Computed values

a hybrid's calculation of manganese's light (HSE06 ΔSCF on r²SCAN+U's structure, scaled to measurement) predicts that monoclinic ZnBa$_2$Cl$_6$ [Pc, no. 7] has an emission energy E$_{em}$ of Mn²⁺ of 1.83 eV.
a hybrid's calculation of manganese's light (HSE06 ΔSCF on r²SCAN+U's structure, scaled to measurement) predicts that tetragonal CdLiPO$_4$ [I-4, no. 82] has an emission energy E$_{em}$ of Mn²⁺ of 2.32 eV.
a hybrid's calculation of manganese's light (HSE06 ΔSCF on r²SCAN+U's structure, scaled to measurement) gives Ba2ZnGe2OS6 [P-421m] an emission energy E$_{em}$ of Mn²⁺ of 1.96 eV.
a hybrid's calculation of manganese's light (HSE06 ΔSCF on r²SCAN+U's structure, scaled to measurement) predicts that tetragonal cadmium metaphosphate [I-4, no. 82] has an emission energy E$_{em}$ of Mn²⁺ of 2.35 eV.